* Cs1 I4 Tl3 (space group Cmmm, No. 65): DD-r2SCANH with spin-orbit coupling DD-r2SCANH minimum direct gap minus fundamental gap 0.00 eV
* C2 Mo1 Ta1 (space group R-3m, No. 166): r2SCAN+rVV10 density 11.69 g/cm3, E_compound − E_competing phases 158 meV atom⁻¹, atomisation energy per atom 7.74 eV per atom, total density of states (TDOS) at EF 0.43 per eV per atom
* B1 F5 Fe1 (space group P4/n, No. 85), double counting: following, kelvin: 600: PBEsol+DMFT at 600 K share of the density of states projected onto magnetic ions at the poorer gap edge in dynamical mean-field theory (0 if there is no gap or a wide band sets it) 95 %
* B4 Gd1 Ni4 (space group P42/n, No. 86): DFT (r2SCAN) (remark: the magnetic order is undecided) maximum local moment m_max 7.03 Bohr magnetons, magnetization 0.89 T, magnitude of the spin polarization at the Fermi level 6 %, ferromagnetic stabilization energy relative to the lowest competing magnetic order 0.0 meV per magnetic atom
* body-centered tetragonal indium metal, biaxially strained by +0.5% in the (110) plane: DFT (PBEsol) λe-ph 0.937, conduction-electron mean free path at room temperature 9.304 nm; vs observed: unstrained In (I4/mmm): electron–phonon coupling constant 0.8 (recommended thermodynamic lambda)
* LuYCu4 (space group Imm2): DFT (r2SCAN) atomic volume 17 Å³/atom
* Bi1 Na1 Ni2 O6 (space group P312, No. 149): DFT (r2SCAN) atomic volume 13 Å³/atom
* Ge2 K1 Rh2 (space group I4/mmm, No. 139): DFT (r2SCAN) atomic volume 20 Å³/atom
* Ag1 Ga1 Pt2 (space group I4/mcm, No. 140): DFT (r2SCAN) atomic volume 15 Å³/atom
* As1 Ba1 Ca1 (space group I4/mmm, No. 139): the RPA on formation and cohesion (on PBEsol's orbitals) formation energy in the random phase approximation -1.08 eV per atom, atomisation energy per atom within the random phase approximation (RPA) 3.12 eV per atom
* SrSiF6 (strontium silicofluoride) (space group I4/m, No. 87): r2SCAN0 calculated energy gap 10.7 eV
* Pd (space group Fm-3m), at 15 GPa: DFT (PBEsol) atomic volume 14 Å³/atom; vs observed: Pd (Fm-3m) at ambient pressure: volume 14.75 Å³/atom (diffraction)
* Cu3 Nb1 Pd1 Te4 (space group P-43m, No. 215), temperature: 300, bands: hse06, carriers: electrons, doping: 19: derived from HSE06 and from r2SCAN's bands fitted to HSE06's (with spin-orbit coupling) calculated band gap with SOC 1.33 eV
* RbNbS2 (space group R3m): hybrid DFT (HSE06) calculated energy gap 1.1 eV
* BaZnF4 (barium zinc fluoride) (space group I41/a, No. 88): a hybrid's calculation of manganese's light (HSE06 ΔSCF on r2SCAN+U's structure, scaled to measurement) Mn²⁺ emission energy 2.08 eV
* Li1 Pt2 Ta1 (space group I4/mmm, No. 139): DFT (r2SCAN) net spin moment 0.0 μB/atom
* BaCu3S3 (space group Pm-3n): DFT (r2SCAN) net spin moment 0.0 μB/atom
* ordered Ge0.5Si0.5C (space group R3m, No. 160): HSE06@PBE calculated lowest direct band-gap energy E_dir 2.912 eV
* MgAlSi (space group P4/nmm): DFT (r2SCAN) (remark: without LO-TO splitting) highest Γ-point phonon frequency 367 1/cm
* ordered W0.25Mo0.75 (space group P4/mmm, No. 123): DFT (PBE) atomic volume 16 Å³/atom
* orthorhombic CsSnBr3 (space group Pnma): r2SCAN+rVV10 formation enthalpy -1.4 eV per atom
* As1 K1 Zn1 (space group P63/mmc, No. 194): DFT (r2SCAN) density 3.78 g/cm3
* C1 In1 Ti2 (space group P63/mmc, No. 194): MACE-MPA-0 (machine-learned potential) atomic volume 15 Å³/atom
* Ca1 P2 Zn2 (space group P-3m1, No. 164), -1% [0001] uniaxial strain: DFT (PBEsol) lowest zone-centre optic mode frequency (negative when imaginary) 92.82 1/cm, average κL at room temperature 7.128 W/m-K, in-plane (⊥ c) lattice thermal conductivity at room temperature 8.055 W/m-K, lattice thermal conductivity parallel to c (300 K) 5.275 W/m-K, orientation-averaged phonon thermal conductivity at room temperature for isotopically pure material 7.370 W/m-K; vs observed: unstrained Ca1 P2 Zn2 (P-3m1): thermal conductivity 3.3 W/(m K) (295 K, experimental lattice thermal conductivity)